Task: estimate the r²SCAN result for P3Rh [Im-3, no. 204].
Answer: elastic stiffness C11 308 GPa, elastic stiffness C12 88.8 GPa and elastic stiffness C44 108 GPa

Q: What does r2SCAN+rVV10 give for CaCl6SnTl2 [R3, no. 146]?
A: The calculated energy gap is 3.41 eV.

Task: estimate the r2SCAN-L result for the (100) surface of YNiZn3 [P21/m] (12.1 Å film) (remark: doubtful: it includes the strain energy of another functional's geometry).
Answer: surface energy per unit area 1.01 J/m²

Task: estimate the r²SCAN result for PdRh2Y2 [P4/mbm, no. 127].
Answer: E_f -0.78 eV atom⁻¹

Q: What does r²SCAN give for AuIn8Mg2 [P4/mmm, no. 123]?
A: The ρ × λ (worst axis) is 11.1 ×10⁻¹⁶ Ω m².

Q: What does r²SCAN give for the 99Ru Mössbauer spectrum of AsFLaRu [P4/nmm, no. 129]?
A: The chemical isomer shift of Ru relative to ruthenium metal is -0.50 mm/s, the Mössbauer quadrupole coupling of ruthenium is 0.14 mm/s, the electric field gradient V_zz at Ru is 1.77 ×10²¹ V/m² and the EFG asymmetry parameter η at the Ru site is 0.00.

Q: What does r²SCAN give for MgRh3Ga2 [P-3m1]?
A: The incompressibility is 186 GPa.

Task: estimate the PBEsol result for LiGeNO [R3m].
Answer: lowest ω_opt(Γ) (< 0 if imaginary) 165.6 cm⁻¹, average electronic part of the relative permittivity 4.128, orientationally averaged refractive index in the long-wavelength limit 2.032 and Δn (n_e − n_o) -0.269

Q: What does r²SCAN give for CoPd2Zn3 [P4/mmm, no. 123]?
A: The largest site-resolved magnetic moment is 1.45 μB, the saturation magnetization is 0.00 T, the modulus of the electron spin polarization P(E_F) is 0.00 % and the ferromagnetic stabilization energy relative to the lowest competing magnetic order is -10.6 meV per magnetic atom.

Q: What does rVV10 give for hexagonal BN (-0.75% axial strain in the [1-100] direction) (remark: without LO-TO splitting)?
A: The highest phonon wavenumber at q = 0 (without LO–TO splitting) is 1347 cm⁻¹.
In the lab, unstrained BN (hexagonal layered (h-BN), P63/mmc) shows a highest zone-centre phonon of 1365 cm⁻¹ (powder, Raman spectroscopy).

Q: What does r2SCAN with HSE06 band edges give for a rhodium self-interstitial in Ba4O8RhSb [Cmmm, no. 65] (in the growth regime where the defect forms most readily) (remark: further charges may be stable)?
A: The formation energy at the VBM for charge state +2 is 2.77 eV and the formation energy at the VBM for charge state +1 is 3.51 eV.

Task: estimate the r2SCAN+rVV10 result for monoclinic EuI2.
Answer: average Bader charge of Eu 1.48 e and average Bader charge of I -0.74 e

Task: estimate the r²SCAN result for Al9Co3Y2 [Cmcm, no. 63].
Answer: E_f -0.53 eV atom⁻¹

Task: estimate the r²SCAN result for Hf2MgNa2S6 [C2/m, no. 12].
Answer: elastic stiffness C44 19.2 GPa, elastic stiffness C55 21.3 GPa, elastic stiffness C66 42.1 GPa, elastic stiffness C15 -5.5 GPa, elastic stiffness C25 3.6 GPa and elastic stiffness C35 0.3 GPa

Task: estimate the r2SCAN, from the elastic constants result for B39Be3La7 [R3, no. 146].
Answer: longitudinal sound velocity v_l (polycrystalline average) 8.51 km s⁻¹, transverse elastic wave velocity v_t of the polycrystalline material 5.20 km s⁻¹ and Debye temperature (T_D) derived from the elastic tensor 759 K

Task: estimate the r2SCAN shifted to the HSE06 gap result for CoFr2H6Na [P-3m1, no. 164].
Answer: refractive index at 589 nm (E ⊥ c) 1.78 and RI at 589 nm (along c) 1.75

Task: estimate the r2SCAN+rVV10 result for a rock salt HgTe(210) slab (outermost layer half a layer of HgTe, subsurface HgTe).
Answer: surface relaxation Δz of the outer Hg atoms (relative to the slab center, outward positive) -0.21 Å and surface relaxation Δz of the outer Te atoms (relative to the slab center, outward positive) 0.00 Å

Task: estimate the r²SCAN result for Mg2NaO10V3 [P-1, no. 2].
Answer: calculated energy gap 3.22 eV

Q: What does r²SCAN give for Ge2InO8Ta [I-4m2, no. 119]?
A: The temperature coefficient of the conduction band edge at 300 K (fixed lattice) is -0.33 meV/K, the fixed-lattice zero-point renormalisation of the conduction band edge is -180 meV and the phonon-induced CBM shift at T = 300 K in a fixed cell is -233 meV.

Task: estimate the r2SCAN+rVV10 result for C41H35FeNP2 [P1].
Answer: E_f 0.04 eV atom⁻¹

Q: What does r2SCAN+U give for Ac2CaO6V [P2_1/c, no. 14]?
A: The electron effective mass at 2° from the normal to the ab plane is 2.1 m₀, the electron effective mass along b is 4.2 m₀ and the electron effective mass m_e* at 2° from a is 4.3 m₀.

Task: estimate the r2SCAN+rVV10 result for the 119Sn Mössbauer spectrum of Cs2SeSnTe2 [C2/m, no. 12].
Answer: Sn Mössbauer shift δ (w.r.t. CaSnO3 or SnO2) 1.67 mm/s, quadrupole splitting ΔE_Q of Sn 1.10 mm/s, electric field gradient V_zz at Sn -12.2 ×10²¹ V/m² and EFG asymmetry parameter η at the Sn site 0.74

Task: estimate the r2SCAN+U result for F6GeNi [P-31c, no. 163].
Answer: hydrostatic pressure coefficient of the energy gap 33.1 meV/GPa, calculated ∂E_g/∂(ln V) -1.97 eV, calculated dE_g^dir/d ln V -1.76 eV, slope of ln(magnetic moment) vs. ln(volume) -0.03 and hydrostatic bulk modulus 59.4 GPa

Q: What does SOGGA give for the (111) surface of WIr3 [Pm-3m] (8.9 Å film)?
A: The DOS within ~0.2 eV of E_F is 0.633 states/eV per atom.